* Cs2RbI3 (P-3m1): r2SCAN shifted to the HSE06 gap with spin–orbit coupling direct absorption edge (α = 1 μm⁻¹) 4.67 eV, theoretical absorption threshold measured from the band-gap energy 0.03 eV, direct absorption edge (α = 10 μm⁻¹) 5.25 eV, α_dir(589 nm) 0.00 per μm, ideal PCE at 0.5 μm absorber thickness (direct transitions only) 0.0 %
* tetragonal GaVO4 (gallium orthovanadate) (I-4, tetragonal): HSE06 theoretical bandgap 4.94 eV
* orthorhombic Er2NiSn6 (Cmmm, orthorhombic): r2SCAN nearest-neighbour Ni–Sn distance 2.67 Å, d_NN(Sn–Sn) 2.94 Å, nearest-neighbour Er–Sn distance 3.14 Å
* rhombohedral Ba6Pt2AuN (R3, rhombohedral): r2SCAN second-order elastic constant C15 -3.7 GPa
* SrIr3Si7 (R-3c): r2SCAN Ir 5d PDOS per atom integrated over occupied states 8.1, centre of gravity of the occupied Ir 5d states with respect to the Fermi energy -3.51 eV, Si 3p PDOS per atom integrated over occupied states 2.7, centre of gravity of the occupied Si 3p states with respect to the Fermi energy -4.38 eV
* orthorhombic Cd2SnSiN4 (Pmn2_1, orthorhombic): DD-r2SCANH with spin-orbit coupling theoretical bandgap 1.58 eV
* tetragonal Fe3Al (triiron aluminide) (I4/mmm, tetragonal): r2SCAN largest site-resolved magnetic moment 2.64 μB, saturation magnetisation μ_0M_s 1.78 T, modulus of the electron spin polarization P(E_F) 34 %, energy gain of the FM state over the most stable alternative spin configuration 150 meV per magnetic atom [measured: Fe3Al (Fm-3m): ordered moment 1.5 μB (for Fe), saturation magnetisation 1.4 T]
* GeSb2Se4, 2D sheet: GW (G0W0 from r2SCAN) theoretical lowest direct band-gap energy E_dir 0.808 eV